Simulation summary

Task: estimate the r²SCAN result for Sc2RuCo (P4/mmm, #123).
Answer: heat of formation -0.43 eV/atom

Q: What does r²SCAN give for Tl2Sc5N4 (P-3m1, #164)?
A: The heat of formation is -1.60 eV/atom.

Q: What does r²SCAN give for MgAg2Zn4 (Cm, #8)?
A: The heat of formation is -0.04 eV/atom.

Q: What does r²SCAN give for CaLaMgTaO6 (Pc, #7)?
A: The heat of formation is -3.40 eV/atom.

Q: What does HSE give for BaCaMgP2 (P3m1, #156)?
A: The heat of formation is -1.14 eV/atom.

Q: What does r²SCAN give for xenotime-type LuPO4?
A: The heat of formation is -3.26 eV/atom.
Measurements on LuPO4 (I41/amd) find a formation enthalpy of -1956 kJ/mol (powder, 298.15 K, oxide-melt solution calorimetry).

Q: What does r²SCAN give for Ag4Mg3TeO8 (R-3m)?
A: The heat of formation is -1.50 eV/atom.

Q: What does r²SCAN+U give for Pb2MgTeO6 (C2/m, #12)?
A: The heat of formation is -1.71 eV/atom.

Q: What does r²SCAN give for Cd2Sc2O5 (Pbam, #55)?
A: The heat of formation is -2.65 eV/atom.

Task: estimate the GGA-PBEsol result for Cd2SiGeO6 (R3).
Answer: heat of formation -1.81 eV/atom

Q: What does r²SCAN+rVV10 give for Fr3Sb (P63/mmc)?
A: The heat of formation is -0.48 eV/atom.

Q: What does GGA-PBEsol give for RhZn2Ga (P63/mmc, #194)?
A: The heat of formation is -0.33 eV/atom.